DFT results

BaGd2Sc2O7 in P42/mnm by DFT (r2SCAN) → absolute value of eQV_zz/h at the gadolinium nucleus 311 MHz, Gd NQR frequency ν_NQR (highest line) 161 MHz, scandium electric field gradient (Vzz) 2.56 ×10²¹ V/m², EFG asymmetry (Sc) 0.29, absolute value of eQV_zz/h at the scandium nucleus 13.6 MHz, Sc NQR frequency ν_NQR (highest line) 2.90 MHz
TiCo4Zn3 in I4/mmm, #139 by DFT (r2SCAN) → Ti 3d partial density of states at the Fermi level per eV per Ti atom 0.37, Co 3d partial density of states at the Fermi level per eV per Co atom 0.68, Zn 3d partial density of states at the Fermi level per eV per Zn atom 0.025
cristobalite-like boron phosphate by PET-OMAD-S (machine-learned potential) → bulk modulus 55 GPa [experiment: bulk modulus 56 GPa (powder, high-pressure X-ray diffraction)]
(10-11)-oriented Zr10Ga6N surface in P-31m, #162, outermost layer Zr, subsurface ZrGa by DFT (r2SCAN) → work function Φ 3.48 eV